Formula, Symmetry, Case, Method, Result, experimental value
ordered Cd0.5Hg0.5S0.5Se0.5, P3m1, -, PET-OMAD-S (machine-learned potential), lowest optical phonon at the zone centre (negative if imaginary) 26.33 cm⁻¹; mean linear thermal expansion coefficient at 300 K 4.481 10⁻⁶/K; thermal expansion coefficient across the c axis at 300 K 3.089 10⁻⁶/K; thermal expansion coefficient along the c axis at 300 K 7.266 10⁻⁶/K; mean Grüneisen parameter at 300 K 0.487; heat capacity at constant pressure at 300 K 47.70 J/(mol K), -
ordered Ge0.25Si0.75, P-4m2, -, PET-OMAD-S (machine-learned potential), lowest optical phonon at the zone centre (negative if imaginary) 114.0 cm⁻¹; mean linear thermal expansion coefficient at 300 K 2.739 10⁻⁶/K; thermal expansion coefficient across the c axis at 300 K 2.829 10⁻⁶/K; thermal expansion coefficient along the c axis at 300 K 2.559 10⁻⁶/K; mean Grüneisen parameter at 300 K 0.402; heat capacity at constant pressure at 300 K 20.89 J/(mol K), -
beta-trilithium nitride (Li3N), -, -, PET-OMAD-S (machine-learned potential), lowest optical phonon at the zone centre (negative if imaginary) 238.1 cm⁻¹; mean linear thermal expansion coefficient at 300 K 24.45 10⁻⁶/K; thermal expansion coefficient across the c axis at 300 K 25.61 10⁻⁶/K; thermal expansion coefficient along the c axis at 300 K 22.11 10⁻⁶/K; mean Grüneisen parameter at 300 K 1.460; heat capacity at constant pressure at 300 K 73.68 J/(mol K), "Li3N (C32, P6/mmm): heat capacity = 77.74 J/(mol K) (298 K)"
cubic strontium dichloride (SrCl2), -, pressure: 0.5 GPa, PET-OMAD-S (machine-learned potential), lowest optical phonon at the zone centre (negative if imaginary) 144.1 cm⁻¹; mean linear thermal expansion coefficient at 300 K 23.00 10⁻⁶/K; mean Grüneisen parameter at 300 K 1.840; heat capacity at constant pressure at 300 K 74.73 J/(mol K); entropy at 298.15 K 113.82 J/(mol K), "SrCl2 (Fm-3m) at ambient pressure: linear thermal expansion coefficient = 29 10⁻⁶/K (approximate, from initial measurements), heat capacity = 75.6 J/(mol K) (298.15 K, evaluated compilation), standard entropy = 28 cal/(mol K) (298 K)"
scheelite-type NaO4Re, -, -, GGA-PBEsol, lowest optical phonon at the zone centre (negative if imaginary) 72.62 cm⁻¹; mean linear thermal expansion coefficient at 300 K 41.88 10⁻⁶/K; mean Grüneisen parameter at 300 K 1.597; heat capacity at constant pressure at 300 K 120.96 J/(mol K); entropy at 298.15 K 154.38 J/(mol K), "heat capacity = 119 J/(mol K) (298.15 K, calorimetry), standard entropy = 151.5 J/(mol K) (298 K)"
FeSi-type ruthenium monosilicide (RuSi), P2_13, -, GGA-PBEsol, lowest optical phonon at the zone centre (negative if imaginary) 162.3 cm⁻¹; mean linear thermal expansion coefficient at 300 K 5.643 10⁻⁶/K; mean Grüneisen parameter at 300 K 1.417; heat capacity at constant pressure at 300 K 43.22 J/(mol K); entropy at 298.15 K 44.90 J/(mol K), -
HfPtSi, F-43m, -, LDA, lowest optical phonon at the zone centre (negative if imaginary) 188.1 cm⁻¹; mean electronic relative permittivity 15.28; mean linear thermal expansion coefficient at 300 K 5.940 10⁻⁶/K; mean Grüneisen parameter at 300 K 1.556; heat capacity at constant pressure at 300 K 69.66 J/(mol K); entropy at 298.15 K 93.09 J/(mol K), -
C15 LaNi2, Fd-3m, -, PET-OMAD-S (machine-learned potential), lowest optical phonon at the zone centre (negative if imaginary) 97.05 cm⁻¹; mean linear thermal expansion coefficient at 300 K 15.99 10⁻⁶/K; mean Grüneisen parameter at 300 K 2.099; heat capacity at constant pressure at 300 K 74.25 J/(mol K); entropy at 298.15 K 118.38 J/(mol K), "LaNi2 (phase not stated): heat capacity = 77.06 J/(mol K) (298.15 K), standard entropy = 121.95 J/(mol K) (298.15 K, heat capacity integration)"
aluminum trichloride (AlCl3), R-3c, -, PET-OMAD-S (machine-learned potential), lowest optical phonon at the zone centre (negative if imaginary) 116.8 cm⁻¹; mean linear thermal expansion coefficient at 300 K 18.50 10⁻⁶/K; thermal expansion coefficient across the c axis at 300 K 21.25 10⁻⁶/K; thermal expansion coefficient along the c axis at 300 K 13.01 10⁻⁶/K; mean Grüneisen parameter at 300 K 1.163; heat capacity at constant pressure at 300 K 92.20 J/(mol K), AlCl3 (C2/m): heat capacity = 91.84 J/(mol K) (298 K)
D022 titanium trialuminide (TiAl3), I4/mmm, pressure: 3 GPa, GGA-PBEsol, lowest optical phonon at the zone centre (negative if imaginary) 211.1 cm⁻¹; mean linear thermal expansion coefficient at 300 K 9.455 10⁻⁶/K; thermal expansion coefficient across the c axis at 300 K 9.504 10⁻⁶/K; thermal expansion coefficient along the c axis at 300 K 9.358 10⁻⁶/K; mean Grüneisen parameter at 300 K 1.460; heat capacity at constant pressure at 300 K 88.80 J/(mol K), "TiAl3 (I4/mmm) at ambient pressure: linear thermal expansion coefficient = 13.5 10⁻⁶/K, linear thermal expansion coefficient = 14 10⁻⁶/K; TiAl3 (I4/mmm) at ambient pressure: heat capacity = 98.38 J/(mol K) (298 K)"
beta-lead difluoride (PbF2), -, pressure: 5 GPa, GGA-PBEsol, lowest optical phonon at the zone centre (negative if imaginary) 142.4 cm⁻¹; mean linear thermal expansion coefficient at 300 K 14.95 10⁻⁶/K; mean Grüneisen parameter at 300 K 1.865; heat capacity at constant pressure at 300 K 71.73 J/(mol K); entropy at 298.15 K 102.81 J/(mol K), "PbF2 (beta, Fm-3m) at ambient pressure: standard entropy = 114.4 J/(mol K) (298.15 K); PbF2 (fluorite, Fm-3m) at ambient pressure: Grüneisen parameter = 2.08 (thermal expansion data); PbF2 (β, Fm-3m) at ambient pressure: linear thermal expansion coefficient = 29 10⁻⁶/K (300 K), heat capacity = 17.75 cal/(mol K) (298 K)"
ordered W0.5Mo0.5, P4/nmm, -, PET-OMAD-S (machine-learned potential), lowest optical phonon at the zone centre (negative if imaginary) 132.4 cm⁻¹; mean linear thermal expansion coefficient at 300 K 5.242 10⁻⁶/K; thermal expansion coefficient across the c axis at 300 K 5.231 10⁻⁶/K; thermal expansion coefficient along the c axis at 300 K 5.264 10⁻⁶/K; mean Grüneisen parameter at 300 K 1.742; heat capacity at constant pressure at 300 K 23.67 J/(mol K), -
NaInS2, R-3m, -, GGA-PBEsol, lowest optical phonon at the zone centre (negative if imaginary) 121.0 cm⁻¹; mean linear thermal expansion coefficient at 300 K 18.06 10⁻⁶/K; thermal expansion coefficient across the c axis at 300 K 14.60 10⁻⁶/K; thermal expansion coefficient along the c axis at 300 K 24.97 10⁻⁶/K; mean Grüneisen parameter at 300 K 1.450; heat capacity at constant pressure at 300 K 95.60 J/(mol K), -
NbIr, P4/mmm, -, PET-OMAD-S (machine-learned potential), lowest optical phonon at the zone centre (negative if imaginary) 148.9 cm⁻¹; mean linear thermal expansion coefficient at 300 K 8.536 10⁻⁶/K; thermal expansion coefficient across the c axis at 300 K 5.250 10⁻⁶/K; thermal expansion coefficient along the c axis at 300 K 15.11 10⁻⁶/K; mean Grüneisen parameter at 300 K 2.515; heat capacity at constant pressure at 300 K 48.82 J/(mol K), -
trisodium arsenide (Na3As), P6_3/mmc, -, GGA-PBEsol, lowest optical phonon at the zone centre (negative if imaginary) 57.75 cm⁻¹; mean linear thermal expansion coefficient at 300 K 29.46 10⁻⁶/K; thermal expansion coefficient across the c axis at 300 K 35.28 10⁻⁶/K; thermal expansion coefficient along the c axis at 300 K 17.83 10⁻⁶/K; mean Grüneisen parameter at 300 K 1.301; heat capacity at constant pressure at 300 K 99.32 J/(mol K), "heat capacity = 97.769 J/(mol K) (single crystal, 298.15 K)"
LuPd2Sn, Fm-3m, -, PET-OMAD-S (machine-learned potential), lowest optical phonon at the zone centre (negative if imaginary) 74.92 cm⁻¹; mean linear thermal expansion coefficient at 300 K 18.60 10⁻⁶/K; mean Grüneisen parameter at 300 K 3.003; heat capacity at constant pressure at 300 K 102.72 J/(mol K); entropy at 298.15 K 186.36 J/(mol K), -
chalcopyrite cadmium tin diarsenide (CdSnAs2), I-42d, -, PET-OMAD-S (machine-learned potential), lowest optical phonon at the zone centre (negative if imaginary) 47.53 cm⁻¹; mean linear thermal expansion coefficient at 300 K 5.688 10⁻⁶/K; mean Grüneisen parameter at 300 K 0.649; heat capacity at constant pressure at 300 K 95.60 J/(mol K); entropy at 298.15 K 159.44 J/(mol K), "linear thermal expansion coefficient = 4.7 10⁻⁶/K (300 K), heat capacity = 97.6 J/(mol K), standard entropy = 173.3 J/(mol K)"
CaNi2Si2, I4/mmm, -, GGA-PBEsol, lowest optical phonon at the zone centre (negative if imaginary) 141.0 cm⁻¹; mean linear thermal expansion coefficient at 300 K 11.76 10⁻⁶/K; mean Grüneisen parameter at 300 K 1.615; heat capacity at constant pressure at 300 K 114.95 J/(mol K); entropy at 298.15 K 131.05 J/(mol K), -
half-Heusler ScAuSn, -, -, GGA-PBEsol, lowest optical phonon at the zone centre (negative if imaginary) 153.1 cm⁻¹; mean linear thermal expansion coefficient at 300 K 9.857 10⁻⁶/K; mean Grüneisen parameter at 300 K 1.685; heat capacity at constant pressure at 300 K 72.39 J/(mol K); entropy at 298.15 K 109.56 J/(mol K), -
L21 ZrCu2Al, -, -, PET-OMAD-S (machine-learned potential), lowest optical phonon at the zone centre (negative if imaginary) 128.6 cm⁻¹; mean linear thermal expansion coefficient at 300 K 13.05 10⁻⁶/K; mean Grüneisen parameter at 300 K 1.879; heat capacity at constant pressure at 300 K 95.76 J/(mol K); entropy at 298.15 K 136.04 J/(mol K), -
VAlB, Cmcm, -, PET-OMAD-S (machine-learned potential), lowest optical phonon at the zone centre (negative if imaginary) 246.8 cm⁻¹; mean linear thermal expansion coefficient at 300 K 6.770 10⁻⁶/K; mean Grüneisen parameter at 300 K 1.318; heat capacity at constant pressure at 300 K 54.36 J/(mol K); entropy at 298.15 K 42.24 J/(mol K), -
pyrite-type nickel diarsenide (NiAs2), -, -, GGA-PBEsol, lowest optical phonon at the zone centre (negative if imaginary) 103.9 cm⁻¹; mean linear thermal expansion coefficient at 300 K 9.565 10⁻⁶/K; mean Grüneisen parameter at 300 K 1.556; heat capacity at constant pressure at 300 K 70.47 J/(mol K); entropy at 298.15 K 86.97 J/(mol K), -
WVSi4, P4/mmm, -, GGA-PBEsol, lowest optical phonon at the zone centre (negative if imaginary) 194.2 cm⁻¹; mean linear thermal expansion coefficient at 300 K 7.071 10⁻⁶/K; thermal expansion coefficient across the c axis at 300 K 6.929 10⁻⁶/K; thermal expansion coefficient along the c axis at 300 K 7.354 10⁻⁶/K; mean Grüneisen parameter at 300 K 1.611; heat capacity at constant pressure at 300 K 129.42 J/(mol K), -
In2GaP2As, I-4m2, -, GGA-PBEsol, lowest optical phonon at the zone centre (negative if imaginary) 53.74 cm⁻¹; mean linear thermal expansion coefficient at 300 K 4.982 10⁻⁶/K; mean Grüneisen parameter at 300 K 0.646; heat capacity at constant pressure at 300 K 137.52 J/(mol K); entropy at 298.15 K 196.80 J/(mol K), -